Computed values

DFT-LDA gives Pt5SnSb in P4/mmm a formation energy of -0.31 eV per atom.

r2SCAN meta-GGA predicts that RhCo3Ni2Al6 in I4/mmm (remark: doubtful) has a formation energy of -0.69 eV per atom.

As measured, Sc2S3 (Fddd) has a formation enthalpy of -1171.5 kJ/mol (298 K). r2SCAN+rVV10 gives Sc2S3 in P-3m1 a formation energy of -2.13 eV per atom.

Experiment gives TiPd3 (P63/mmc) a formation enthalpy of -260 kJ/mol. r2SCAN meta-GGA predicts that L12 TiPd3 has a formation energy of -0.66 eV per atom.

r2SCAN meta-GGA gives W3Mo in Pm-3n a formation energy of 0.13 eV per atom.

r2SCAN+D3(BJ) predicts that H2Cd2O3 in P-3m1 has a formation energy of -1.16 eV per atom.

r2SCAN meta-GGA predicts that MgAgGa in I4mm has a formation energy of -0.10 eV per atom.

r2SCAN meta-GGA predicts that Sc5SbSe4 in Immm has a formation energy of -1.66 eV per atom.

r2SCAN meta-GGA gives MnNi12Sb3 in P4/mmm a formation energy of -0.12 eV per atom.

PBE+D3 gives lillianite Pb3Bi2S6 a formation energy of -0.51 eV per atom.

r2SCAN+rVV10 predicts that Al2SbTe4 in P4/nnc has a formation energy of -0.41 eV per atom.

r2SCAN meta-GGA predicts that Sc2Ir3Sn2 in R3m has a formation energy of -0.85 eV per atom.

r2SCAN meta-GGA gives AuCu2In in P4/mmm a formation energy of -0.06 eV per atom.

r2SCANh gives ScInO3 in R3c a formation energy of -2.83 eV per atom.

r2SCAN+rVV10 gives Tl3ScS3 in P2_1/m a formation energy of -1.10 eV per atom.

r2SCAN+SOC gives Sr2PtPd3 in R-3m a formation energy of -0.73 eV per atom.